{"formula": "ordered Mg0.8Zn0.2Se", "sg": "R-3m, No. 166", "xc": "DFT (LDA)", "formation energy [eV/atom]": -1.0}
{"formula": "ZrFe4P12", "sg": "Im-3, No. 204", "xc": "DFT-r2SCAN", "formation energy [eV/atom]": -0.5}
{"formula": "C2O4N4S3", "sg": "C2/c, No. 15", "xc": "HSE06+D3", "formation energy [eV/atom]": 0.3}
{"formula": "LaCu2", "sg": "P6/mmm", "xc": "rVV10", "formation energy [eV/atom]": -0.3}
{"formula": "Ca8HfSn15O40", "sg": "Cm, No. 8", "xc": "DFT-HSE06", "formation energy [eV/atom]": -2.1}
{"formula": "LaInSe3", "sg": "R3m, No. 160", "xc": "r²SCAN+rVV10", "remark": "doubtful: it includes the strain energy of another functional's geometry", "formation energy [eV/atom]": -1.4}
{"formula": "Pb3VBr8", "sg": "R-3m, No. 166", "xc": "r²SCAN+U+rVV10", "formation energy [eV/atom]": -1.0}
{"formula": "La3NPBi", "sg": "P21/m, No. 11", "xc": "DFT-r2SCAN", "formation energy [eV/atom]": -1.5}
{"formula": "BaCu2TiTe3Se", "sg": "P1, No. 1", "xc": "DFT-r2SCAN", "formation energy [eV/atom]": -0.9}
{"formula": "TlMnPdCl6", "sg": "P1, No. 1", "xc": "r²SCAN+U+rVV10", "formation energy [eV/atom]": -1.0}
{"formula": "TlPtH2Cl8", "sg": "C2/m", "xc": "r²SCAN+rVV10", "formation energy [eV/atom]": -0.7}
{"formula": "Mn3Ni4Zn", "sg": "R-3m, No. 166", "xc": "DFT-r2SCAN", "formation energy [eV/atom]": -0.3}
{"formula": "Pd3In", "sg": "Pm-3m, No. 221", "xc": "PET-OMat-S (machine-learned potential)", "formation energy [eV/atom]": -0.4, "measured": "Pd3In (I4/mmm): formation enthalpy -212.6 kJ/mol (powder, 320 K, liquid-tin solution calorimetry)"}
{"formula": "Ba8PdAg2Au", "sg": "P2/m, No. 10", "xc": "DFT-r2SCAN", "formation energy [eV/atom]": -0.3}
{"formula": "K2Cr(CO3)(PO4)", "sg": "P21/m, No. 11", "xc": "r²SCAN+U", "formation energy [eV/atom]": -2.3}
{"formula": "Zn5S3SeTe", "sg": "Imm2, No. 44", "xc": "DFT-HSE06", "formation energy [eV/atom]": -0.8}
{"formula": "Ca6Cu2Sn7", "sg": "C2/m", "xc": "DFT-r2SCAN", "formation energy [eV/atom]": -0.6}
{"formula": "CdGa4Bi4S", "sg": "R3m", "xc": "DFT-HSE06", "remark": "doubtful: it includes the strain energy of another functional's geometry", "formation energy [eV/atom]": -0.2}
{"formula": "Ag2TaV2Se6", "sg": "C2/m, No. 12", "xc": "DFT-r2SCAN", "formation energy [eV/atom]": -0.7}
{"formula": "InGaAl2N3As", "sg": "Pm, No. 6", "xc": "PET-MAD-S 1.6 (machine-learned potential)", "formation energy [eV/atom]": -0.5}
{"formula": "PbCeTeO6", "sg": "P212121, No. 19", "xc": "DFT-PBEsol", "formation energy [eV/atom]": -1.9}
{"formula": "Ta6MnIn", "sg": "Pm-3", "xc": "DFT-r2SCAN", "formation energy [eV/atom]": 0.0}
{"formula": "KSnBi", "sg": "P63mc, No. 186", "xc": "DFT (LDA)", "formation energy [eV/atom]": -0.3}
{"formula": "YLu5Ru4Ni2", "sg": "I4/mmm, No. 139", "xc": "DFT-PBEsol", "formation energy [eV/atom]": -0.4}
{"formula": "ordered AuCd0.5Zn0.5", "sg": "P4/mmm, No. 123", "xc": "SOGGA", "formation energy [eV/atom]": -0.2}
{"formula": "Tl3CuNb2Se12", "sg": "P21/c, No. 14", "xc": "vdW-DF-cx", "formation energy [eV/atom]": -0.4}
{"formula": "ordered PbS0.2Se0.8", "sg": "R3m, No. 160", "xc": "rMS-RPBEl", "formation energy [eV/atom]": -0.3}
{"formula": "Ca2ZnN", "sg": "Cmcm", "xc": "DFT-r2SCAN", "formation energy [eV/atom]": -0.7}
{"formula": "CdGaAlSe4", "sg": "I-4, No. 82", "xc": "r²SCAN+rVV10", "formation energy [eV/atom]": -0.8}
{"formula": "C14H10N4Se4", "sg": "P-1, No. 2", "xc": "r²SCAN+D3(BJ)", "formation energy [eV/atom]": 0.1}
{"formula": "V3TiC2Ge2", "sg": "P3m1, No. 156", "xc": "rev-vdW-DF2", "remark": "doubtful: it includes the strain energy of another functional's geometry", "formation energy [eV/atom]": -0.6}
{"formula": "Hg2SnSiP4", "sg": "I-4, No. 82", "xc": "r²SCAN+SOC", "formation energy [eV/atom]": -0.1}